DFT results

[r²SCAN+U] La5Mo2O12 (space group P1), at T = 600 K: frequency at 50% cumulative lattice thermal conductivity for 100 nm grains = 58 1/cm, frequency at 90% cumulative lattice thermal conductivity for 100 nm grains = 172 1/cm
[DFT-PBEsol] CoB (space group Pnma): V/N = 8 Å³/atom [lab value: volume = 7.86 Å³/atom (diffraction)]
[r²SCAN+rVV10] RbTlS5 (space group Cm): average partial charge on rubidium by Bader partitioning = 0.83 e, average partial charge on thallium by Bader partitioning = 0.58 e, average partial charge on sulfur by Bader partitioning = -0.28 e
[EAM (force field)] Ni6Cu5Al (space group Immm), +1% uniaxial deformation along [010]: V/N = 12 Å³/atom
[DFT-r2SCAN] Ti2VPt (space group P42/mmc): abs(m_spin) on V (SOC) = 0.73 μ_B
[DFT-r2SCAN] Na3Np3HfS8 (space group R-3m): site-resolved magnetic moment (Np) = 3.63 μ_B, site-resolved magnetic moment (Hf) = 0.05 μ_B
[DFT-r2SCAN] AgGa2S4 (space group P-42m): real part ε1 of the complex permittivity for 633 nm light = 3.1, optical dielectric constant (imaginary part, 633 nm) = 1.8
[r²SCAN+rVV10] Cu27Se20 (space group P-4): B0 = 81 GPa